DFT results

Q: What does r²SCAN give for NdZnAsO (space group No. 129)?
A: The nearest-neighbour Nd–O distance is 2.34 Å and the nearest-neighbour Zn–As distance is 2.55 Å.

Q: What does r²SCAN give for Ba2ZrSnO6 (space group Fm-3m) (at 4 GPa)?
A: The lowest zone-center optical phonon frequency (negative if imaginary) is 72.19 cm⁻¹, the orientation-averaged phonon thermal conductivity at 300 K is 9.463 W m⁻¹ K⁻¹ and the Tr(κ_L)/3 at 300 K with zero isotopic mass variance is 9.606 W m⁻¹ K⁻¹.

Task: estimate the r²SCAN+U result for MgNiP2O7 (space group No. 5).
Answer: formation energy per atom -2.48 eV atom⁻¹

Task: estimate the r²SCAN result for the (101) Fe5Ga2Si surface (space group No. 139) (terminated by a half layer of Fe, with a half layer of Si, a half layer of Fe and Ga beneath).
Answer: sphere-integrated magnetisation of the outermost iron atoms 2.75 μB

Task: estimate the r²SCAN result for Co3NiCu2 (space group No. 99).
Answer: net magnetic moment μ 1.03 μB/atom

Task: estimate the HSE06 result for Ca5Bi3H (space group No. 193).
Answer: calculated electronic band gap 0.30 eV

Q: What does strained cells' levels (r²SCAN, without spin-orbit coupling) give for argutite (GeO2)?
A: The valence-band deformation potential is 0.4 eV.

Q: What does r²SCAN give for Sr2MgAu7 (space group No. 115)?
A: The ε_2 at 3 eV excluding the intraband (Drude) term is 6.4 and the ε_2 at 5 eV excluding the intraband (Drude) term is 5.4.

Task: estimate the r²SCAN result for Ba2Mg6Zn (space group C2/m).
Answer: resistivity × MFP, worst axis 21.9 ×10⁻¹⁶ Ω m²

Task: estimate the r²SCAN+U result for NiMn2O4 (space group No. 43).
Answer: unsigned quadrupole coupling constant (QCC) of Mn 9.58 MHz and highest Mn NQR frequency 2.55 MHz

Q: What does r²SCAN+rVV10 give for C4H4O4N2 (space group No. 14)?
A: The nearest-neighbour C–H distance is 1.08 Å and the nearest-neighbour O–N distance is 1.23 Å.

Q: What does MACE-MPA-0 (machine-learned potential) give for Sr3PdAs4 (space group No. 71) (+1.2% isotropic strain within the (001) plane)?
A: The mean atomic volume is 27.8 Å^3/atom.

Q: What does r²SCAN+U give for Fr2NaMoF6 (space group No. 225)?
A: The effective density of states for holes at T = 300 K is 3.4e+21 cm^-3, the VB1–VB2 splitting in the spin channel of the VBM is 0.00 eV and the separation of the valence-band edges of the two spin channels is 2.77 eV.

Task: estimate the r²SCAN result for NbPt8 (space group I4/mmm).
Answer: 4d-projected electron count per Nb site in the occupied bands 4.0, band center ε_4d − E_F of occupied Nb states -3.97 eV, 5d-projected electron count per Pt site in the occupied bands 8.9 and band center ε_5d − E_F of occupied Pt states -3.59 eV

Task: estimate the HSE06 result for In2Al6AsPSb6 (space group Cm) (-3% biaxial strain in the (001) plane).
Answer: calculated electronic band gap 0.64 eV

Task: estimate the r²SCAN+rVV10 result for hexagonal BeO(10-10) covered by ζ-Fe2N-type W2C(010).
Answer: minimum atom–atom distance between film and substrate 1.93 Å and interface dipole 0.66 eV

Task: estimate the r²SCAN+rVV10 result for RbBiSnS3 (space group P21/m).
Answer: electron affinity of an isolated layer 3.36 eV, geometric thickness of one layer (without vdW radii) 10.12 Å, layer-to-layer distance in the crystal 11.15 Å and nearest atom-pair distance across the interlayer gap 3.44 Å

Q: What does r²SCAN give for BaO3 (space group No. 41) (evaluated at temperature T = 300 K)?
A: The lattice thermal conductivity along the a axis is 1.9 W m⁻¹ K⁻¹, the κ_ph ∥ b is 2.4 W m⁻¹ K⁻¹ and the lattice part of the thermal conductivity along c is 1.7 W m⁻¹ K⁻¹.

Task: estimate the r²SCAN with spin–orbit coupling result for holes in SrCa6O(PO4)4 (space group R-3m) (remark: The holes are so heavy that they may hop rather than move in bands, which the calculation assumes).
Answer: Seebeck coefficient at 300 K and a carrier concentration of 1e+18 cm⁻³ 809 μV/K, Seebeck coefficient at 300 K and a carrier concentration of 1e+19 cm⁻³ 610 μV/K, Seebeck coefficient at 300 K and a carrier concentration of 1e+20 cm⁻³ 411 μV/K and Seebeck coefficient at 300 K and a carrier concentration of 1e+21 cm⁻³ 206 μV/K

Task: estimate the r²SCAN result for a vacancy on the Sn sublattice next to a Sb-on-Sn substitution in rutile SnO2 (space group No. 136) (remark: Sb_Sn–v_Sn can rearrange into a lower defect).
Answer: lowest energy found at a separation of 4.76 Å relative to the nearest-neighbor pair (charge state -3) 0.90 eV

Task: estimate the r²SCAN result for Ca4ScIn5 (space group P4/mmm).
Answer: 3d-projected electron count per Sc site in the occupied bands 1.8, band center ε_3d − E_F of occupied Sc states -1.61 eV, 5s-projected electron count per In site in the occupied bands 1.5, band center ε_5s − E_F of occupied In states -5.42 eV, 5p-projected electron count per In site in the occupied bands 2.7 and band center ε_5p − E_F of occupied In states -1.81 eV

Q: What does r²SCANh give for tetrahedrite Cu12Sb4S13?
A: The formation energy per atom is -0.33 eV atom⁻¹.
When it is measured, the formation enthalpy is -929 kJ/mol (at 298 K, by electromotive force measurements).

Q: What does optB88-vdW give for NbSnTeS2Se (space group No. 8) (remark: doubtful: it includes the strain energy of another functional's geometry)?
A: The formation energy per atom is -0.58 eV atom⁻¹.

Task: estimate the r²SCAN+rVV10 with HSE06 band edges result for a vacancy on the Zn sublattice in Zn3BeTe4 (space group No. 215) (defect formation energy minimized over growth conditions) (remark: further charges may be stable).
Answer: formation energy (charge -1, Fermi level at VBM) 2.00 eV and formation energy (charge -2, Fermi level at VBM) 2.67 eV

Q: What does r²SCAN give for MgIrZn (space group No. 74)?
A: The elastic stiffness C11 is 190 GPa, the elastic stiffness C12 is 96.7 GPa, the elastic stiffness C13 is 86.7 GPa, the elastic stiffness C22 is 234 GPa, the elastic stiffness C23 is 146 GPa and the elastic stiffness C33 is 205 GPa.

Task: estimate the r²SCAN+rVV10 shifted to the HSE06 gap result for Rb3AgHg2Cl8 (space group No. 164).
Answer: ordinary index n_o at 589 nm (E ⊥ c) 1.89 and refractive index n in the crystallographic c direction at λ = 589 nm 1.94

Q: What does r²SCAN give for YCuOTe (space group No. 129)?
A: The averaged Y self-IFC is 176 N/m, the averaged Cu self-IFC is 40 N/m, the averaged O self-IFC is 166 N/m and the averaged Te self-IFC is 104 N/m.

Task: estimate the r²SCAN result for Pt3In (space group No. 65).
Answer: density of states N(E) averaged over approximately E_F ± 0.2 eV 0.471 states/eV per atom, mean Fermi speed 4.803 10⁵ m/s, ħω_p (directional average) 4.917 eV and bulk resistivity × MFP, directional mean 12.89 10⁻¹⁶ Ω m²

Task: estimate the r²SCAN result for Ag3AlF6 (space group No. 14).
Answer: calculated electronic band gap 1.90 eV

Q: What does RPA+ on HSE06's orbitals give for diffusion of interstitial In in ordered ferroelectric Hf0.5Zr0.5O2 (q=+3) (remark: r2SCAN's barrier changed by +0.40 eV from the smaller supercell to the larger, so it may not be converged in the cell's size; r2SCAN's value in the smaller cell, where this and the later corrections are taken, differs from the larger cell's by 0.41 eV; this method missed its lab check)?
A: The migration energy E_m parallel to [1 0 0] is 2.24 eV.

Task: estimate the HSE06 result for a Si-on-Ga substitution in AgGaTeSe (space group No. 9).
Answer: charge-state transition level (1+/0) referenced to the VBM 1.28 eV and charge-state transition level (1+/0) under the CBM 0.01 eV

Task: estimate the AM05 result for Zn2In2S5 (space group No. 160).
Answer: cell parameter a 3.866 Å and c-axis length 45.582 Å
Experimentally, it has a = 3.85, c = 46.27 Å (IIIa, 300 K).